{"formula": "Heusler GaTiNi2", "sg": "No. 225", "xc": "r²SCAN", "electrons per atom (filled shells, Ni 3d)": 8.8, "band centre from the Fermi level (filled shells, Ni 3d) [eV]": -2.35, "electrons per atom (filled shells, Ti 3d)": 2.9, "band centre from the Fermi level (filled shells, Ti 3d) [eV]": -2.60, "electrons per atom (filled shells, Ga 4s)": 1.2, "band centre from the Fermi level (filled shells, Ga 4s) [eV]": -7.81}
{"formula": "Fe2TiHf", "sg": "No. 225", "xc": "r²SCAN", "absorption of a small sphere in water (400 to 700 nm) [μm²/μm³]": 7.6, "absorption of a small sphere in water (700 to 1350 nm) [μm²/μm³]": 3.2}
{"formula": "RbTlH4P2O8", "sg": "No. 4", "xc": "r²SCAN", "nearest neighbours (H–O) [Å]": 1.02, "nearest neighbours (P–O) [Å]": 1.51, "nearest neighbours (Rb–O) [Å]": 2.83, "nearest neighbours (Tl–O) [Å]": 2.84}
{"formula": "PtLa4TeSe2", "sg": "No. 10", "xc": "r²SCAN+rVV10", "colour CIELAB (L*)": 49, "colour CIELAB (a*)": 12, "colour CIELAB (b*)": -10, "colour CIELAB (C*)": 15}
{"formula": "In3YO6", "sg": "No. 206", "xc": "HSE06", "volume [Å³ per atom]": 13.5}
{"formula": "CuKCl2", "sg": "No. 122", "case": "(001) biaxial strain, ε = -0.75%", "xc": "PBEsol", "energy relative to the unstrained cell [meV/atom]": 0.414, "mean in-plane stress, positive in tension [GPa]": -0.376}
{"formula": "Cr2CSn", "sg": "No. 194", "case": "at the lattice parameters of V2CSn", "xc": "SevenNet-0 (machine-learned potential)", "lowest optical phonon at the zone centre (negative if imaginary) [cm⁻¹]": 55.64}
{"formula": "ZnB2S4O16", "sg": "No. 14", "xc": "r²SCAN", "electrons per atom (filled shells, O 2p)": 4.8, "band centre from the valence band top (filled shells, O 2p) [eV]": -3.27}
{"formula": "Li4Ag3", "sg": "I4/mmm", "xc": "PBEsol", "density of states within about 0.2 eV of the Fermi level [states/eV per atom]": 0.309}
{"formula": "LaCuZrN2", "sg": "C2/m", "xc": "the learned potential PET-MAD, at its own relaxed structure and not DFT's", "volume in a learned potential, at its own relaxed structure [Å³ per atom]": 14.29, "formation energy in a learned potential, at its own relaxed structures [eV per atom]": -1.340, "energy above rivals in a learned potential, at its own relaxed structures [meV per atom]": 91}
{"formula": "TiNi austenite", "xc": "PBEsol", "volume [Å³ per atom]": 13.1, "measured": "TiNi (P21/m): volume = 13.70 Å³/atom (diffraction)"}
{"formula": "Au4CdK2S4", "sg": "No. 72", "xc": "r²SCAN", "percent change of axes for 1 percent of volume (a)": 0.18, "percent change of axes for 1 percent of volume (b)": 0.51, "percent change of axes for 1 percent of volume (c)": 0.31}
{"formula": "Fe4NbP2", "sg": "No. 136", "xc": "r²SCAN", "field gradient Vzz (Nb) [×10²¹ V/m²]": 2.14, "field gradient's asymmetry (Nb)": 0.74, "quadrupole coupling size (Nb) [MHz]": 16.6, "highest NQR line (Nb) [MHz]": 2.64, "field gradient Vzz (Fe) [×10²¹ V/m²]": -2.94, "field gradient's asymmetry (Fe)": 0.85}
{"formula": "CH6BF4N3", "sg": "R3m", "case": "at 2 GPa", "xc": "HISS", "mean electron effective mass [electron masses]": 1.91}
{"formula": "SnCaI4", "sg": "No. 12", "xc": "r²SCAN+rVV10", "hole mass (harmonic mean over directions) [m_e]": 0.658, "shear modulus (Hill average) [GPa]": 7.55, "Young's modulus (Hill average) [GPa]": 19.23, "Poisson's ratio (Hill average)": 0.274}
{"formula": "C12H18CdN2O6", "sg": "C2/c", "xc": "r²SCAN+rVV10", "energy above hull [meV/atom]": 200, "cohesive energy [eV/atom]": 4.54, "density [g/cm³]": 2.01}
{"formula": "IrNi2Si", "sg": "No. 123", "xc": "r²SCAN", "states at the Fermi level per eV per atom of its element (Ni 3d)": 0.47, "states at the Fermi level per eV per atom of its element (Ir 5d)": 0.49, "states at the Fermi level per eV per atom of its element (Si 3p)": 0.070}
{"formula": "LiKTe", "sg": "No. 187", "xc": "PBEsol", "lowest optical phonon at the zone centre (negative if imaginary) [cm⁻¹]": 92.27, "mean electronic relative permittivity": 4.404, "long-wavelength refractive index (mean over directions)": 2.099, "birefringence (extraordinary less ordinary index)": -0.073}
{"formula": "SrMg2Ir", "sg": "Cmcm", "case": "193Ir Mössbauer spectrum", "xc": "r²SCAN", "isomer shift against Ir metal (Ir) [mm/s]": 1.48}
{"formula": "Ta3SeI4Br3", "sg": "No. 156", "xc": "r²SCAN+rVV10", "electrons per atom (filled shells, Br 4p)": 5.2, "band centre from the valence band top (filled shells, Br 4p) [eV]": -4.40}
{"formula": "Tl2Cr3Se6", "sg": "C2/m", "xc": "r²SCAN", "field gradient Vzz (Tl) [×10²¹ V/m²]": -11.7, "field gradient's asymmetry (Tl)": 0.16}
{"formula": "olivine-type Mn2SiS4", "xc": "r²SCAN", "Neel temperature [K]": 119, "mean field temperature [K]": 201, "Curie Weiss temperature [K]": -318, "magnon bandwidth [meV]": 31, "fastest magnon speed [km/s]": 6.8}
{"formula": "CsTl(HF2)2", "sg": "I422", "xc": "r²SCAN", "energy above hull [meV/atom]": 15, "cohesive energy [eV/atom]": 3.48, "density [g/cm³]": 5.13, "formation energy with spin-orbit coupling [eV/atom]": -2.083}
{"formula": "MnLaSiN", "sg": "No. 129", "xc": "r²SCAN", "net magnetic moment [μB per atom]": 0.52}
{"formula": "zeta phase Zn13Fe", "xc": "HSE06", "density of states within about 0.4 eV of the Fermi level [states/eV per atom]": 0.208}
{"formula": "Cs2TeCl", "sg": "No. 63", "xc": "HSE06", "calculated band gap [eV]": 0.00}
{"formula": "Ta3Ti2Tl3", "sg": "Amm2", "xc": "PBEsol", "mean distance from Ta to its 12 nearest neighbours [Å]": 2.988}
{"formula": "Ti4O3N2", "sg": "No. 123", "xc": "r²SCAN", "net magnetic moment [μB per atom]": 0.00}
{"formula": "NiZnGe2O6", "sg": "No. 15", "xc": "HSE06", "calculated least direct gap [eV]": 3.77, "density [g/cm³]": 5.47, "energy above competing phases [meV/atom]": 43}
{"formula": "CdGeAs1.792P0.208", "sg": "No. 122", "case": "random mixed crystal", "xc": "r²SCAN+rVV10", "mixing energy [meV/atom]": 1.5, "interaction parameter [eV per shared site]": 0.033, "density [g/cm³]": 5.49, "volume above Vegard's law [%]": 0.0}
{"formula": "Ga6Sr5O14(001)", "sg": "No. 14", "case": "a half layer of Sr termination above Sr, from the bulk band edges", "xc": "HSE06", "surface ionization energy [eV]": 3.75}
{"formula": "Ti2NiCu", "sg": "P4/mmm", "xc": "r²SCAN", "interband ε2 (0.5 eV)": 81, "interband ε2 (0.75 eV)": 57, "interband ε2 (1 eV)": 34, "interband ε2 (1.25 eV)": 20, "interband ε2 (1.5 eV)": 14, "interband ε2 (2 eV)": 9.5}